At the WC level, γ-Ti3O5 [C2/c] (remark: doubtful: the average over energy may be far from the value at the Fermi level itself, and can even change the other way) shows a density of electronic states g(E) within roughly 0.4 eV on either side of the Fermi level of 0.718 states/eV per atom.

At the PBEsol level, WTiSn2Se8 [C2/m] shows a density of electronic states g(E) within roughly 0.4 eV on either side of the Fermi level of 0.463 states/eV per atom.

According to PBEsol, a Nb atom occupying a Ti lattice site (Nb_{Ti}) in TiOsRuSi [F-43m] (12.5% Nb) has a density of electronic states g(E) within roughly 0.4 eV on either side of the Fermi level of 0.319 states/eV per atom.

According to HSE06, a neutral vacant vanadium site (Va_{V}) in V2MoFe [P4/mmm] (32-atom cell) has a density of electronic states g(E) within roughly 0.4 eV on either side of the Fermi level of 0.390 states/eV per atom.

According to PBEsol, TiNiPt2Ga2 [Amm2] has a density of electronic states g(E) within roughly 0.4 eV on either side of the Fermi level of 0.662 states/eV per atom and a largest normal-mode wavenumber at the simulation cell's Brillouin-zone center of 259.4 1/cm.

According to r²SCAN, a neutral Pd-on-Ag antisite in PdAgF4 [P21/c] (24-atom cell) has a density of electronic states g(E) within roughly 0.4 eV on either side of the Fermi level of 0.375 states/eV per atom.

At the HISS level, La2YMn4Sn4 [Immm] (at 6 GPa) (remark: not the ground state) shows a density of electronic states g(E) within roughly 0.4 eV on either side of the Fermi level of 0.454 states/eV per atom, a DOS spin polarization near EF of -55.38 % and a maximum spin magnetic moment on a single atom of 4.435 Bohr magnetons.

At the HSE06 level, a neutral vacant Y site (Vac_{Y}) in YRh4CuGa2 [P4/mmm] (32-atom cell) shows a density of electronic states g(E) within roughly 0.4 eV on either side of the Fermi level of 0.421 states/eV per atom.

According to PBEsol, NbNi2Al [P63/mmc] has a density of electronic states g(E) within roughly 0.4 eV on either side of the Fermi level of 0.569 states/eV per atom.

At the HISS level, Zr3Co2Cu3 [P31m] shows a density of electronic states g(E) within roughly 0.4 eV on either side of the Fermi level of 0.543 states/eV per atom.

According to HISS, a neutral vacant Te site (Vac_{Te}) (site 2 of 2) in La8P3NTe4 [R-3m] (32-atom cell) has a density of electronic states g(E) within roughly 0.4 eV on either side of the Fermi level of 0.369 states/eV per atom.

According to r²SCAN, VCo3 [P63/mmc] has a density of electronic states g(E) within roughly 0.4 eV on either side of the Fermi level of 0.816 states/eV per atom.

According to PBEsol, Pd4Cu3As [I4/mmm] has a density of electronic states g(E) within roughly 0.4 eV on either side of the Fermi level of 0.428 states/eV per atom.

According to PBEsol, Ta2Nb4C3 [Cm] has a density of electronic states g(E) within roughly 0.4 eV on either side of the Fermi level of 0.462 states/eV per atom.

According to HSE06, NiAgRuCu2Al5 [Cm] has a density of electronic states g(E) within roughly 0.4 eV on either side of the Fermi level of 0.270 states/eV per atom.

According to PBEsol, a Hf atom occupying a Zr lattice site (Hf_{Zr}) in ZrAu2Al [Fm-3m] (1 in 8) has a density of electronic states g(E) within roughly 0.4 eV on either side of the Fermi level of 0.348 states/eV per atom.

At the LDA level, neutral antisite Hf on the Pd sublattice (Hf_{Pd}) (site 1 of 4) in HfPd9Sn2 [P4/mmm] (24-atom cell) shows a density of electronic states g(E) within roughly 0.4 eV on either side of the Fermi level of 0.441 states/eV per atom.

According to PBEsol, rhombohedral LaFeO3 [R-3c] has a density of electronic states g(E) within roughly 0.4 eV on either side of the Fermi level of 0.554 states/eV per atom, a DOS spin polarization near EF of -62.82 % and a maximum spin magnetic moment on a single atom of 2.451 Bohr magnetons. In the lab, LaFeO3 (orthorhombic perovskite, Pnma) shows an ordered moment of 3.9 μB (for Fe).

According to r²SCAN, Sr2Au3Zn4Al [C222] has a density of electronic states g(E) within roughly 0.4 eV on either side of the Fermi level of 0.416 states/eV per atom.

According to MS2, TaCo4Cu [F-43m] has a density of electronic states g(E) within roughly 0.4 eV on either side of the Fermi level of 0.647 states/eV per atom, a DOS spin polarization near EF of 0.58 % and a maximum spin magnetic moment on a single atom of 0.834 Bohr magnetons.

According to HSEsol, Pd2CuSn [P4/mmm] has a density of electronic states g(E) within roughly 0.4 eV on either side of the Fermi level of 0.392 states/eV per atom.

At the MS-B86bl level, Al2IrCrO8 [Cmmm] shows a density of electronic states g(E) within roughly 0.4 eV on either side of the Fermi level of 0.375 states/eV per atom, a DOS spin polarization near EF of 21.04 % and a maximum spin magnetic moment on a single atom of 1.904 Bohr magnetons.

According to OFR2, ZrTaSTe3 [P3m1] has a density of electronic states g(E) within roughly 0.4 eV on either side of the Fermi level of 0.449 states/eV per atom.

According to HSE03, a Nb atom occupying a Hf lattice site (Nb_{Hf}) (site 1 of 3) in Hf3VN4 [R-3m] (5.56% Nb) (remark: doubtful: the cell isn't fully relaxed) has a density of electronic states g(E) within roughly 0.4 eV on either side of the Fermi level of 0.314 states/eV per atom.